crystal	symmetry	method	result	experimental value
cubic barium stannate	Pm3̄m, No. 221	r2SCAN+rVV10	speed of sound for longitudinal waves 6.49 km s⁻¹; transverse sound velocity 3.82 km s⁻¹; Debye characteristic temperature 524 K	longitudinal speed of sound = 6.37 km/s (at 95% of full density, at room temperature, by ultrasonic pulse-echo, on a polycrystal), transverse speed of sound = 3333 m/s (cubic, single crystal, 298 K), Debye temperature = 497 K (cubic, single crystal, calorimetric, undoped, flux-grown, specific heat)
NaBaEuSi3O9	P212121	hybrid DFT (HSE06)	calculated direct band gap 3.76 eV	-
Zn2GeF8	C2/m	DFT (r2SCAN)	energy separation between the two highest valence bands 0.00 eV	-
Ba₂Zn₃AlGe₄	P4̄m2, No. 115	DFT (r2SCAN)	g(EF) 0.16 per eV per atom	-